Crystal	Symmetry	Case	lab value	Theory	Remark	Result
ZnTiO3(0001) [R-3]/GeSe(100) [Pnma]	-	-	-	r²SCAN+rVV10 with HSE06 band edges	-	VBM of ZnTiO3 relative to GeSe -2.09 eV; CBM of ZnTiO3 relative to GeSe 1.33 eV
GeCl4	C2/c	-	-	HSE06+D3	-	theoretical bandgap energy 5.85 eV
LuOBr	R-3m	-	-	r²SCAN+rVV10	-	magnitude of C_Q(O) 1.23 MHz; max. NQR freq. (O) 0.368 MHz; electric field gradient V_zz at Br 5.91 ×10²¹ V/m²; (V_xx − V_yy)/V_zz at the Br site 0.00; magnitude of C_Q(Br) 44.1 MHz; max. NQR freq. (Br) 22.1 MHz
Cs3Cr2I9	P63/mmc	-	-	r²SCAN+U+rVV10	-	per-atom electron population of the occupied Cs(5p) states 6.0; occupied Cs 5p band centre relative to the VBM -7.55 eV; per-atom electron population of the occupied Cr(3d) states 4.7; occupied Cr 3d band centre relative to the VBM -2.39 eV; per-atom electron population of the occupied I(5p) states 5.4; occupied I 5p band centre relative to the VBM -1.67 eV
Lu2Cu2O5	Pna21	-	volume 12.50 Å³/atom (diffraction)	r²SCAN+U+rVV10	-	average volume per atom 12.3 A^3/atom
Co(NO3)2·2H2O	P2_1/c	-	-	HSE06	-	theoretical bandgap energy 4.34 eV
YTiRuO6	C2/m	-	-	r²SCAN	without LO-TO splitting	maximum zone-center phonon frequency (no LO-TO splitting) 706 cm⁻¹
YGa6	P4/nbm	(100) surface, ending in half a plane of YGa2 over 2 Ga	-	r²SCAN	-	mean in-plane tensile surface stress 0.3 N/m
Ca2InF7	P2_1/c	-	-	r²SCAN	-	conduction-band density-of-states effective mass 0.62 m₀; effective conduction band density of states (300 K) 1.2e+19 per cm³; E_CB2 − E_CB1 0.75 eV; hole effective mass m_h* 42 m₀; DOS effective mass m*_DOS (holes) 23 m₀; effective density of states in the valence band at 300 K 2.7e+21 per cm³
SmPd2Al3	P6/mmm	-	-	r²SCAN	-	vibrational contribution to the free energy at 50 K 34 meV atom⁻¹; vibrational contribution to the free energy at 100 K 30 meV atom⁻¹; vibrational contribution to the free energy at 200 K 12 meV atom⁻¹; vibrational contribution to the free energy at 298 K -16 meV atom⁻¹; vibrational contribution to the free energy at 600 K -146 meV atom⁻¹; vibrational contribution to the free energy at 1000 K -376 meV atom⁻¹
BaSiH6	R-3m	-	-	r²SCAN	-	energy separation between the two highest valence bands 0.30 eV
MnRe2O8	C2/m	-	MnRe2O8 (phase not stated): density 5.12 g/cm³	r²SCAN+U+rVV10	-	energy above the convex hull 0.0 meV atom⁻¹; ρ 5.78 g/cc; ΔE_f with SOC -1.874 eV per atom